At the HSE06 level, Sr3ZnN2O in P4/mmm shows a calculated E_g of 1.82 eV.
At the HSE06 level, triclinic FeMgO6Sn2 in P1 shows a calculated E_g of 1.63 eV.
According to WC, tetragonal Ir2MgTa in P4/mmm has a calculated E_g of 0.00 eV.
At the r²SCAN level, trigonal F6NaPbSc in P-31c shows a calculated E_g of 5.71 eV.
Experimentally, AgAlSe2 (chalcopyrite, I-42d) has a band gap of 2.55 eV. According to WC, tetragonal silver aluminum diselenide in P42/m has a calculated E_g of 2.22 eV.
In experiments on GaTe0.5Se0.5 (alloy, monoclinic, C2/m), the band gap is 1.8 eV (nanostructure, photoluminescence). At the rMS-RPBEl level, orthorhombic ordered GaTe0.5Se0.5 in Ima2 (+3% biaxial strain in the (001) plane) shows a calculated E_g of 0.28 eV.
According to SCAN, Ti6AuTe2 in P-62m has a calculated E_g of 0.00 eV.
According to optB88-vdW, orthorhombic Au3Zr in Pmmn has a calculated E_g of 0.00 eV.